Computed values

| Formula | Space group | System | Method | Result | experimental value |
|---|---|---|---|---|---|
| PtHgPb<sub>4</sub> | I422 | - | DFT-PBE | a 7.567 Å; cell length c 5.691 Å; crystallographic density D<sub>x</sub> 12.48 g cm⁻³; average distance from each atom to its closest neighbor 3.071 Å; minimum distance between any two atoms 2.845 Å | - |
| Hf<sub>2</sub>Pd | I4/mmm | -1% (001) biaxial strain | DFT-PBEsol | a 3.226 Å; cell length c 10.78 Å; crystallographic density D<sub>x</sub> 13.71 g cm⁻³; average distance from each atom to its closest neighbor 2.846 Å; shortest bond length from Pd to its first coordination sphere 2.846 Å; maximum distance from Pd to its first-shell neighbors 2.846 Å | unstrained Hf2Pd (I4/mmm): a = 3.251, c = 11.061 Å (diffraction) |
| B1 barium monoselenide | - | - | DFT-PBEsol | a 6.550 Å; crystallographic density D<sub>x</sub> 5.113 g cm⁻³; average distance from each atom to its closest neighbor 3.275 Å; shortest bond length from Se to its first coordination sphere 3.275 Å; maximum distance from Se to its first-shell neighbors 3.275 Å | a = 6.59 Å (powder, X-ray diffraction), density = 4.937 g/cm³ |
| CsBr<sub>2</sub>F | P4/mmm | +2% (001) biaxial strain | DFT-r2SCAN | a 4.356 Å; cell length c 7.302 Å; crystallographic density D<sub>x</sub> 3.735 g cm⁻³; average distance from each atom to its closest neighbor 2.573 Å; shortest bond length from F to its first coordination sphere 2.464 Å; maximum distance from F to its first-shell neighbors 2.464 Å | - |